Simulation summary

DFT (PBEsol) gives ZnCd3Se4 [Cm, #8] a mean distance from Cd to its 4 nearest neighbours of 2.627 Å and a mean distance from Zn to its 4 nearest neighbours of 2.483 Å. DFT (PBEsol) gives Ta3VBC3 [Cmcm] a volume of 10.5 Å³ per atom. B3PW91 predicts that CdZnSe2 [P3m1, #156] (biaxially strained by +1% in the (0001) plane, cell otherwise fixed) has a computed smallest direct gap of 1.880 eV. Experimentally, unstrained CdZnSe2 (alloy, F-43m) has a band gap of 2.1 eV (experimental value quoted from Adachi's 2009 compilation). r2SCAN+rVV10 gives ZrGeTe3Se [C2/m, #12] an energy of formation of -0.69 eV per atom. r2SCAN+rVV10 predicts that rubidium hexafluoroarsenate (RbAsF6) [R-3m, #166] has a density of 3.87 g/cm³, an energy above competing phases of 5 meV/atom and a cohesive energy of 3.84 eV/atom. DFT (r2SCAN) predicts that calcium sulfate (CaSO4) [P6222, #180] has a volume of 14.8 Å³ per atom. When it is measured, the volume is 14.73 Å³/atom (diffraction). hybrid DFT (HSE06) gives AgLuTe2 [P3m1, #156] a computed band gap of 1.82 eV. revTPSS gives half-Heusler titanium cobalt antimonide a computed smallest direct gap of 1.836 eV. DFT (r2SCAN) predicts that Zr5FeAl2 [I4/mcm, #140] has an energy of formation of -0.27 eV per atom. PET-OMAD-S (machine-learned potential) gives ZrNiGe2 [Pmn21, #31] (biaxially strained by +1.5% in the (001) plane, cell otherwise fixed) an energy relative to the unstrained cell of 6.530 meV/atom and a mean in-plane stress, positive in tension of 4.244 GPa. DFT (r2SCAN) predicts that rhombohedral CH3NH3GeCl3 has a density of 1.92 g/cm³, an energy above competing phases of 29 meV/atom and a cohesive energy of 3.43 eV/atom. DFT (PBEsol) predicts that L12 NbZn3 [Pm-3m, #221] has an elastic constant C44 of 100.5 GPa, a Poisson's ratio (Hill average) of 0.257, a longitudinal speed of sound in a polycrystal of 5.485 km/s, a transverse speed of sound in a polycrystal of 3.139 km/s and an elastic Debye temperature of 424.6 K.